When TiTa4B6 (Cmmm) is calculated with r2SCAN meta-GGA, the mean atomic volume is 11 Å³ per atom.

We ran r2SCAN+rVV10 shifted to the HSE06 gap on rhombohedral ordered Rb0.5Li0.5BeCl3 (R-3, No. 148) and found that its long-wavelength refractive index is 1.59, its electronic dielectric constant is 2.53, its n(589 nm) is 1.61, its double refraction at long wavelengths is 0.061, its birefringence at 589 nm is 0.065 and its constringence is 53.

We ran r2SCAN+rVV10 on monoclinic Rb3Nd2BiSe6 (C2/m, No. 12) (remark: 4f levels left out) and found that its energy above the hull (EAH) is 0.0 meV/atom and its mass density is 5.31 g/cm³.

We ran a Pourbaix diagram (r2SCAN, with tabulated energies of ions and oxides) on cubic GaNb3N4 (Pm-3m, No. 221) (pH: 7) and found that its Gibbs free energy relative to the stable Pourbaix phases at 1.23 V and pH 7 is 4.06 eV atom⁻¹, its fraction of non-O, non-H atoms dissolved or released as gas at pH 7 and 1.23 V is 50 % and its volume ratio of oxygen-containing solid products to the parent phase at pH 7 and 1.23 V is 1.9.

We ran r2SCAN meta-GGA on orthorhombic SrCa5Zn6 (Cmmm, No. 65) and found that its resistivity × MFP, worst axis is 15.5 ×10⁻¹⁶ Ω m².

When rhombohedral GaSCl (R3m, No. 160) is calculated with HSE06+BSE, the lowest direct exciton binding energy is 0.467 eV, the photon energy of the first optically allowed exciton resonance is 3.463 eV and the n at 589 nm including e–h interaction is 2.256.

We ran r2SCAN shifted to the HSE06 gap on Rb3YF7 (Cm) and found that its lowest photon energy with direct absorption coefficient α_dir ≥ 1 μm⁻¹ is 3.15 eV, its computed E_onset − E_g is 0.01 eV, its lowest photon energy with direct absorption coefficient α_dir ≥ 10 μm⁻¹ is 3.44 eV, its direct contribution to the absorption coefficient at 589 nm is 0.00 per μm and its theoretical maximum power conversion efficiency of a 0.5 μm thick solar cell from direct absorption is 2.8 %.

We ran r2SCAN with HSE06 band edges on a F vacancy in monoclinic SrYF5 (C2/c, No. 15) (8f (0.24, 0.46, 0.6), growth conditions giving the lowest defect formation energy) (remark: further charges may be stable) and found that its formation energy with the Fermi level at midgap is -1.78 eV.

When Nb2PtSe2S4 (C2/m) is calculated with r2SCAN+rVV10, the mean on-site interatomic force constant (IFC) for Pt is 232 N/m, the mean on-site interatomic force constant (IFC) for Nb is 276 N/m, the mean on-site interatomic force constant (IFC) for Se is 135 N/m and the mean on-site interatomic force constant (IFC) for S is 170 N/m.

When MgFeCr4O8 (F-43m) is calculated with HSE06 hybrid DFT, the mean atomic volume is 10 Å³ per atom.

We ran MACE-MPA-0 (machine-learned potential) on Hg substituting for In in LaNi2In (Pmma) (1 in 8) and found that its ΔE_sub is 0.2 eV.

When tetragonal Ti4CoRh3 (P4/mmm, No. 123) is calculated with r2SCAN meta-GGA (remark: metallic, and in good metals electrons carry most of the heat), the bulk modulus divided by modulus of rigidity is 3.26, the longitudinal wave speed c_L is 5.82 km/s, the sound velocity v_T (shear mode) is 2.71 km/s, the average speed of sound is 3.06 km/s, the T_D is 374 K and the minimal lattice thermal conductivity (k_min) is 1.1 W m⁻¹ K⁻¹.

We ran r2SCAN+rVV10 on KNaIrBr6 (P312) and found that its Na NQCC (absolute value) is 1.07 MHz, its max. NQR freq. (Na) is 0.535 MHz, its principal component of the electric field gradient at the bromine site is 44.6 ×10²¹ V/m², its EFG asymmetry parameter η at the Br site is 0.13, its Br NQCC (absolute value) is 333 MHz and its max. NQR freq. (Br) is 167 MHz.

We ran r2SCAN meta-GGA on monoclinic CoNi8Ir2 (C2/m, No. 12) and found that its mean atomic volume is 11 Å³ per atom.

When NdAlSi2 (P-3m1) (+2.4% biaxial strain in the (0001) plane, other dimensions held) is calculated with HSE06 hybrid DFT, the net spin moment is 0.8 μB/atom.

When positive charge carriers (holes) in hexagonal WS2 (P-6m2, No. 187) is calculated with r2SCAN + SOC (remark: The undoped crystal's own electrons and holes change the coefficient by 10 μV/K or more up to 10¹⁸ per cm³ at 900 K, and the second set's often at heavier doping and lower temperature too. Those values hang on the gap, and on giving electrons and holes the same relaxation time. r2SCAN usually makes a gap too narrow. HSE06 gives these bands a gap of 1.59 eV), the Seebeck coefficient at 900 K and a carrier concentration of 1e+18 cm⁻³ is 576 uV/K, the Seebeck coefficient at 900 K and a carrier concentration of 1e+19 cm⁻³ is 398 uV/K, the Seebeck coefficient at 900 K and a carrier concentration of 1e+20 cm⁻³ is 213 uV/K and the Seebeck coefficient at 900 K and a carrier concentration of 1e+21 cm⁻³ is 93 uV/K.

We ran PBEsol+DMFT on orthorhombic Ca2La2CuAgO8 (Amm2, No. 38) and found that its max. long-lived d moment (PM state) is 0.000 Bohr magnetons and its largest instantaneous d-electron local moment is 0.417 Bohr magnetons.

When tetragonal Ta2Ni8Cu2Zn5Al3 (P4mm, No. 99) is calculated with r2SCAN meta-GGA, the E_form is -0.3 eV atom⁻¹.

When orthorhombic AlB2P2As (Imm2, No. 44) (-0.5% equibiaxial strain in (100)) is calculated with HSE06 hybrid DFT, the unit-cell parameter a is 3.421 angstrom, the lattice parameter b is 3.420 angstrom, the length of lattice vector c is 15.15 angstrom, the mass density is 3.476 g/cm³, the mean NN distance is 2.076 angstrom and the shortest P–X distance (X in the first shell) is 2.020 angstrom.

We ran r2SCAN and r2SCAN+rVV10 on orthorhombic Cd3TeS2 (Fdd2, No. 43) and found that its electronic dielectric constant is 6.28, its ε_0 − ε_∞ is 3.56, its refr. index is 2.51, its n_max − n_min is 0.012, its R (below E_g) is 0.185 and its electronic polarisability is 25.5 Å³ per formula unit.

We ran r2SCAN + SOC on CoPdP (P4/nmm) (remark: The undoped crystal's own electrons and holes change the coefficient by 10 μV/K or more up to 10²¹ per cm³ at 300 K, up to 10²¹ at 600 K and up to 10²¹ at 900 K, and the second set's often at heavier doping and lower temperature too. Those values, of which some even have their sign reversed, hang on the overlap, and on giving electrons and holes the same relaxation time. r2SCAN can close a real gap. HSE06 gives these bands no gap) and found that its Seebeck coefficient along a at zero doping and T = 300 K is -41 uV/K, its Seebeck coefficient along a at zero doping and T = 600 K is -55 uV/K, its Seebeck coefficient along a at zero doping and T = 900 K is -51 uV/K, its intrinsic S_cc(300 K) is -9 uV/K, its intrinsic S_cc(600 K) is -4 uV/K and its intrinsic S_cc(900 K) is 7 uV/K.

When a fcc Au (100) contact on tetragonal MnO2 (100) is calculated with r2SCAN+rVV10 with HSE06 band edges (remark: this method failed a lab check: a barrier's change between two metals on one substrate), the n-type SBH is 0.353 eV and the p-type SBH is 1.42 eV.

We ran r2SCAN meta-GGA on monoclinic MnAl2Se2S2 (C2, No. 5) (at a temperature of 600 K) and found that its lattice thermal conductivity (k_L) is 3.7 W m⁻¹ K⁻¹, its lattice contribution to thermal conductivity in the isotopically pure limit is 3.7 W m⁻¹ K⁻¹, its κ_lat (grain size 100 nm) is 2.3 W m⁻¹ K⁻¹, its phononic thermal diffusivity is 2.2 mm²/s, its constant-volume heat capacity is 1.71 MJ/(m³ K) and its anharmonic phonon line width in % of frequency (heat-capacity-weighted average) is 2.2.

We ran r2SCAN meta-GGA on orthorhombic AgBiS (Pnma, No. 62) and found that its EPC constant λ at a p-type doping level of 0.1 holes/atom (r2SCAN) is 0.43, its logarithmic average phonon frequency ω_log at 0.1 holes per atom in r2SCAN is 4.4 meV, its T_c (anisotropic, r2SCAN, 0.1 holes/atom) is 0.3 K and its SC transition temperature (r2SCAN, hole-doped, 0.1 h⁺/atom) is 0.3 K.

We ran r2SCAN meta-GGA on double perovskite Ba2ZnOsO6 and found that its magnetic Curie temperature is 147 K, its magnetic ordering temperature in the mean-field approximation is 193 K, its Curie-Weiss temperature θ_CW is 193 K and its energy width of the spin-wave spectrum is 71 meV.

When VMoNiIr (Pmmm) is calculated with r2SCAN meta-GGA, the second-order elastic constant C44 is 161 GPa, the second-order elastic constant C55 is 176 GPa and the second-order elastic constant C66 is 207 GPa.

We ran r2SCAN meta-GGA on tetragonal CoNi6Al (P4/mmm, No. 123) and found that its avg. Bader vol. (Co) is 10.3 Å3, its avg. Bader vol. (Ni) is 11.9 Å3 and its avg. Bader vol. (Al) is 5.0 Å3.

When Lu3Pt5 (P-62m) is calculated with r2SCAN meta-GGA, the incompressibility is 149 GPa.

When triclinic AuAsTe (P-1, No. 2) is calculated with r2SCAN+rVV10, the DOS(E_F) (with SOC) is 0.34 per eV per atom.

When Si at the B position in rhombohedral Ba2Mg(BO3)2 (R-3m, No. 166) (Δμ at the growth limit of lowest defect ΔH_f) is calculated with r2SCAN with HSE06 band edges, the formation energy with the Fermi level at midgap is 2.39 eV.

When a (0001)-cut slab of VCo3 (ca. 14 Å thick) is calculated with PBEsol+DMFT, the max. long-lived d moment (PM state) is 0.498 Bohr magnetons, the largest instantaneous d-electron local moment is 1.928 Bohr magnetons and the effective mass enhancement is 1.630.

When rhombohedral NaPu2F7 (R-3m, No. 166) is calculated with r2SCAN+U, the average net Bader charge per Na atom is 0.92 e, the average net Bader charge per Pu atom is 2.34 e and the average net Bader charge per F atom is -0.80 e.